CsHgIBr$_{2}$ [#25] by HSE06 => calculated direct band gap 2.53 eV
YCuO2 [R-3m], on the lattice of LaCuO2 by PBE => hole conductivity effective mass (directional harmonic mean) 1.789 mₑ
ZrWAl$_{6}$ [#123] by SevenNet-l3i5 (machine-learned potential) => lowest zone-centre optic mode frequency (negative when imaginary) 100.6 cm^-1
KNa$_{2}$CuO$_{2}$ [#107] by r2SCAN+rVV10 => ΔH$_{f}$ -1.25 eV atom⁻¹
zinc-blende indium monophosphide [#216], -1% uniaxial strain along [111] by Vashishta (force field) (remark: without LO-TO splitting) => highest phonon wavenumber at q = 0 (without LO–TO splitting) 325 cm^-1 [observed: unstrained InP (zinc blende, F-43m): highest zone-centre phonon = 302 cm⁻¹ (confocal micro-Raman)]
HgInAsTe [#160] by PBE => D$_{calc}$ 6.51 g/cm^3, cohesive energy of the solid 2.15 eV atom⁻¹, electronic density of states at the Fermi level N(E$_{F}$) 0.02 per eV per atom
lead zirconium oxide (PbZrO$_{3}$) [#99], +2% biaxial strain in the (001) plane, other dimensions held by PW91 => hole conductivity effective mass (directional harmonic mean) 0.648 mₑ
Yb$_{3}$Ga$_{4}$Al$_{5}$ [#123] by r2SCAN => calculated bandgap 0.00 eV
Ni$_{2}$ZnSn [#225] by r2SCAN => magnetization M 0.00 μB per atom
Mn$_{3}$Rh [#51] by r2SCAN => D$_{calc}$ 7.91 g/cm^3, cohesive energy of the solid 4.08 eV atom⁻¹, electronic density of states at the Fermi level N(E$_{F}$) 0.325 per eV per atom
Ti$_{3}$Rh [#123] by PBE => D$_{calc}$ 6.42 g/cm^3, energy relative to competing phases 40 meV/atom, cohesive energy of the solid 5.82 eV atom⁻¹, electronic density of states at the Fermi level N(E$_{F}$) 1.41 per eV per atom
Pb3Zn3WO6(PO4)2 [P321] by HSE06 => ΔH$_{f}$ -1.89 eV atom⁻¹